CaMn3Pt4O12 [No. 204] by r2SCAN meta-GGA -> mass density 8.76 g/cm3, formation energy with respect to competing phases 246 meV per atom, crystal binding energy relative to isolated atoms 4.71 eV atom⁻¹, density of states at the Fermi level 0.15 per eV per atom
(1 0 0) D022 TiAl3 surface, 7.6-Å-thick slab by EAM (force field) -> E_surf 1.0 J/m^2
CsCuCdS2 [No. 119] by r2SCAN+rVV10 -> lowest optical phonon frequency 30 cm-1, max. Gamma-point phonon frequency (incl. LO/TO splitting) 295 cm-1, frequency ω for in-phase motion of copper and its periodic copies 59 cm-1
Li10B8C [No. 187] by r2SCAN meta-GGA -> total magnetic moment per atom 0.0 μB/atom
NiPo [No. 194] by PBEsol+DMFT at 600 K with a fixed double counting, paramagnetic -> DMFT spectral gap in the paramagnetic state 0.0 eV, correlation-induced mass enhancement calculated with DMFT 1.3, DMFT Sommerfeld coefficient Cel/T per formula unit 3.6 mJ/(mol K²), maximum instantaneous local moment along a single axis (DMFT) 0.95 μB, maximum persistent local magnetic moment along one axis in the paramagnetic state (DMFT) 0.1 μB
Bi2AcO4Cl [No. 123] by r2SCAN+rVV10 -> formation energy with respect to competing phases -14 meV per atom
rock-salt SrSe [Fm-3m] by DFT (PBEsol) -> cell volume per atom 30 A^3/atom; vs lab value: volume 30.23 Å³/atom (diffraction)
CaMg2As2 [No. 164], at p = 1 GPa by DFT (PBEsol) -> cell volume per atom 23 A^3/atom; vs lab value: CaMg2As2 (P-3m1) at ambient pressure: volume 23.26 Å³/atom (diffraction)
ScZrF7 [No. 38] by r2SCAN meta-GGA -> cell volume per atom 16 A^3/atom
GaPO4 [Cmcm] by DFT (PBE) -> total magnetic moment per atom 0.0 μB/atom
NiP [No. 61] by r2SCAN+rVV10, from the Fermi surface -> ⟨ħω_p⟩ 2.59 eV
Cs4BiSbCl12 [No. 123] by HSE06 hybrid DFT -> computed electronic band gap 1.2 eV
Cr2V3I12 [C2/m] by r2SCAN+rVV10 -> maximum on-site magnetic moment 3.05 μB, magnetisation μ0M 0.31 T, energy gain of the FM state over the most stable alternative spin configuration 2 meV per magnetic atom
GaBNP [P3m1], +2.4% biaxial strain in the (0001) plane by MACE-MPA-0+D3(BJ) (machine-learned potential) -> cell volume per atom 12 A^3/atom
Pd2BiSb [No. 187] by linear response in PBEsol -> EPC constant λ 0.51
beta-TeO2 [Pbca], sheet, 1 layer by PBE+D3(BJ) -> energy of cleavage 0.5 J/m^2
CaHgTl [No. 186] by r2SCAN meta-GGA -> mass density 9.13 g/cm3, formation energy with respect to competing phases 7 meV per atom, density of states at the Fermi level 0.40 per eV per atom
YScTa2O8 [No. 3] by DFT (PBEsol) (remark: doubtful) -> hole eff. mass (directional harmonic avg.) 2.540 m₀
Na2BaTiSe4 [No. 70], spin polarisation off by DFT (PBE) -> ΔEf -1.4 eV atom⁻¹
Na2GeTeO6 [No. 14] by r2SCAN meta-GGA -> ΔEf -1.6 eV atom⁻¹
Ni3RhAs8 [No. 10] by r2SCAN meta-GGA -> total magnetic moment per atom 0.0 μB/atom
α-Li3N by r2SCAN meta-GGA -> cell volume per atom 11 A^3/atom; vs lab value: volume 11.36 Å³/atom (diffraction)
SnGe [F-43m] by r2SCAN+D3(BJ) -> near-Fermi-level density of states (DOS, window half-width ≈ 0.2 eV) 0.011 states/eV per atom
Bi4Po3 [No. 166] by optB86b-vdW -> cell volume per atom 36 A^3/atom